Computed values

[r²SCAN+D3(BJ)] Mg₃Zn₂O₅ in C2/m, biaxially strained by +1.5% in the (010) plane: atomic volume = 10 Å^3/atom
[PET-OMat-S (machine-learned potential)] LiLaO₂ in P4/nmm: atomic volume = 15 Å^3/atom
[r2SCAN] Rb₂Sr(SeO₃)₂ in R3̄m: atomic volume = 19 Å^3/atom
[r2SCAN] MgNi₂Pd₈ in P1̄: atomic volume = 14 Å^3/atom
[r2SCAN] Cd₃ZnS₄ in R3m: atomic volume = 24 Å^3/atom
[r²SCAN+rVV10+SOC] CsPb₂F₅ in I4/mmm, under uniaxial strain of -1.6% in the [100] direction: atomic volume = 18 Å^3/atom
[r²SCAN+rVV10] BaAuScTe₃ in Pnma: atomic volume = 30 Å^3/atom
[r2SCAN] BeCdSe₂ in Cm, P = 1 GPa: atomic volume = 22 Å^3/atom
[r²SCAN+U] CuV₅O₁₂ in C2: atomic volume = 13 Å^3/atom
[r2SCAN] Ca₃Cu₃(AsO₄)₄ in C2: atomic volume = 14 Å^3/atom; vs expt.: Ca3Cu3(AsO4)4 (P21/c): volume 12.87 Å³/atom (diffraction)
[r2SCAN] Ni₆Cu₃Zn in Cm: atomic volume = 11 Å^3/atom
[r2SCAN] Ca2Ni15Zn2 in R-3m: atomic volume = 13 Å^3/atom
[r2SCAN] TlV₃S₅ in C2/m: atomic volume = 19 Å^3/atom
[r²SCAN+rVV10] C2H4N6O2 in C2/c: atomic volume = 9 Å^3/atom; vs expt.: volume 9.95 Å³/atom (150 K, diffraction)
[HSE06] Ti₂NiAl₉ in P1̄: atomic volume = 15 Å^3/atom
[r2SCAN] Zr5Ga6 in Cmmm: atomic volume = 19 Å^3/atom